Computed values

A neutral O vacancy (site 2 of 2) in YScAs2O8 (I-4m2) (48-atom cell) was studied in HSE06, where its computed widest gap near the Fermi level equals 4.869 eV and its computed gap between filled and empty levels equals 4.869 eV. Al substituting for In (site 1 of 7) in In7GaSe5S3 (P3m1) (14.3% Al) was studied in DD-r2SCANH, where its computed widest gap near the Fermi level equals 1.766 eV and its computed gap between filled and empty levels equals 1.766 eV. A Pb_Cu center in ordered CuIn0.5Ga0.5S2 (I-42m, tetragonal) (1 out of 8) was studied in HSE06, where its computed widest gap near the Fermi level equals 1.066 eV and its computed gap between filled and empty levels equals 0.000 eV. Within HSE06, an Au_Zn center in ZnPbF6 (R-3, rhombohedral) (1 out of 4) (remark: doubtful) is found to have a computed widest gap near the Fermi level of 1.658 eV. Within B1WC, a neutral Te_i center in ordered GaTe0.375Se0.125S0.5 (P1, triclinic) (32 atoms/cell) is found to have a computed widest gap near the Fermi level of 1.372 eV and a computed gap between filled and empty levels of 1.372 eV. Within r2SCAN+rVV10, a neutral Li_i center in vanadium(III) oxyfluoride (P41212, tetragonal) (24 atoms/cell) is found to have a computed widest gap near the Fermi level of 0.212 eV and a computed gap between filled and empty levels of 0.000 eV. Within HSE06, a neutral V_Sc center (site 2 of 2) in yttrium scandate (R3, rhombohedral) (30 atoms/cell) is found to have a computed widest gap near the Fermi level of 3.283 eV, a computed gap between filled and empty levels of 1.381 eV, a net spin moment of the cell of 3 μB and a largest spin moment on one atom of 0.888 μB. Experimentally, YScO3 (phase not stated) has a band gap of 5.8 eV (film, co-sputtered on Ge). Within BEEF-vdW, a neutral Sb-on-Bi antisite in K2Ca2SbBi (P4mm) (24-atom cell) is found to have a computed widest gap near the Fermi level of 1.342 eV and a computed gap between filled and empty levels of 1.342 eV. Within GW (G0W0 from PBEsol), a Zn_Cd center in Ag2CdO4 (C2/c, monoclinic) (1 out of 4) is found to have a computed widest gap near the Fermi level of 1.722 eV and a computed gap between filled and empty levels of 1.722 eV. Within B3PW91, Al substituting for Ga in In2GaAs3 (P21) (1 in 4) is found to have a computed widest gap near the Fermi level of 0.994 eV and a computed gap between filled and empty levels of 0.994 eV. A neutral V_O center (3-fold site) in CaSn2O5 (Cmcm, orthorhombic) (48 atoms/cell) was studied in TPSS, where its computed widest gap near the Fermi level equals 1.230 eV and its computed gap between filled and empty levels equals 1.230 eV. Ba substituting for Sr in SrSnO3 (Imma) (1 in 6) was studied in HSE06, where its computed widest gap near the Fermi level equals 3.291 eV and its computed gap between filled and empty levels equals 3.291 eV. When undoped SrSnO3 (Pnma) is measured, the band gap is 3.93 eV. Within HSE06, SrP2 (P21/c, monoclinic) is found to have a computed widest gap near the Fermi level of 1.443 eV and a computed gap between filled and empty levels of 1.443 eV. When it is measured, the band gap is 1.3 eV (UV-vis spectroscopy). A neutral v_O center (site 1 of 3) in Hf3VO8 (C2/m, monoclinic) (36 atoms/cell) was studied in HSE06 (remark: doubtful: the result may owe much to the strain of another method's geometry), where its computed widest gap near the Fermi level equals 1.489 eV and its computed gap between filled and empty levels equals 0.777 eV. Within HSE06, Ag2CdSnTe4 (I-42m) is found to have a computed widest gap near the Fermi level of 0.586 eV and a computed gap between filled and empty levels of 0.586 eV. Within DD-RSH-CAM, a neutral V_S center (next to 4 Zn) in Mg2CdZn3S6 (Cm, monoclinic) (24 atoms/cell) is found to have a computed widest gap near the Fermi level of 3.041 eV and a computed gap between filled and empty levels of 3.041 eV. A neutral V_Al center (site 1 of 4) in GaAl4NAs4 (Cm, monoclinic) (50 atoms/cell) was studied in r2SCAN, where its computed widest gap near the Fermi level equals 0.514 eV and its computed gap between filled and empty levels equals 0.000 eV. V substituting for Mo (site 1 of 2) in SrMoN3 (P1) (1 in 6) was studied in HSE06, where its computed widest gap near the Fermi level equals 1.377 eV, its computed gap between filled and empty levels equals 1.377 eV, its net spin moment of the cell equals 1 μB and its largest spin moment on one atom equals 0.234 μB. CsRb2YI6 (R3, rhombohedral) was studied in HISS, where its computed widest gap near the Fermi level equals 5.160 eV and its computed gap between filled and empty levels equals 5.160 eV. Within HSE06, NaTlS3 (Cm) is found to have a computed widest gap near the Fermi level of 1.906 eV and a computed gap between filled and empty levels of 1.906 eV. Li substituting for Pd (site 3 of 3) in vysotskite (PdS) (P42/m) (1 in 16) was studied in HSE06, where its computed widest gap near the Fermi level equals 0.873 eV. In experiments on undoped PdS (P42/m), the band gap is 1.6 eV. Within HSE06, cesium hexaiodotellurate (Fm-3m, cubic) is found to have a computed widest gap near the Fermi level of 2.031 eV and a computed gap between filled and empty levels of 2.031 eV. Experimentally, it has an optical gap of 1.52 eV (optical). Within HSE06, a Fe_Zn center (site 2 of 3) in ordered Hg0.25Zn0.75Se0.5Te0.5 (R3m, rhombohedral) (1 out of 12) is found to have a computed widest gap near the Fermi level of 0.483 eV, a computed gap between filled and empty levels of 0.483 eV, a net spin moment of the cell of 4 μB and a largest spin moment on one atom of 3.573 μB. ordered Ga0.375Al0.625P0.625As0.375 (Cm, monoclinic) was studied in LDA, where its computed widest gap near the Fermi level equals 1.307 eV and its computed gap between filled and empty levels equals 1.307 eV. BeZnGe2As4 (I-4, tetragonal) was studied in PBEsol+SOC, where its computed widest gap near the Fermi level equals 0.474 eV and its computed gap between filled and empty levels equals 0.474 eV. Within r2SCAN+rVV10, a neutral Rh_Se center in NaRhSe2 (R-3m, rhombohedral) (28 atoms/cell) is found to have a computed widest gap near the Fermi level of 0.635 eV and a computed gap between filled and empty levels of 0.000 eV. Within HSE06, Y3CuSiS7 (P63, hexagonal) is found to have a computed widest gap near the Fermi level of 2.732 eV and a computed gap between filled and empty levels of 2.732 eV. Within HSE06, Sc6Al2PO11 (P1) (close pair) is found to have a computed widest gap near the Fermi level of 3.059 eV, a computed gap between filled and empty levels of 3.059 eV and an interaction energy of the pair (negative for attraction) of -3.744 eV. Within HSE12s, Au substituting for Al in monoclinic AlNbO4 (C2/m) (1 in 6) is found to have a computed widest gap near the Fermi level of 3.680 eV and a computed gap between filled and empty levels of 3.680 eV. A Na_Li center (next to 4 Li and 4 Si) in Li2ZnSi (F-43m, cubic) (1 out of 16) was studied in MGGAC, where its computed widest gap near the Fermi level equals 0.886 eV and its computed gap between filled and empty levels equals 0.886 eV. Sb substituting for Se (next to 4 Cd) in MgCd4Se5 (I-4) (1 in 15) was studied in r2SCAN, where its computed widest gap near the Fermi level equals 0.727 eV and its computed gap between filled and empty levels equals 0.103 eV. Within optB86b-vdW, a Se_Br center in actinium oxybromide (P4/nmm, tetragonal) (25% Se-doped) is found to have a computed widest gap near the Fermi level of 3.331 eV and a computed gap between filled and empty levels of 0.000 eV.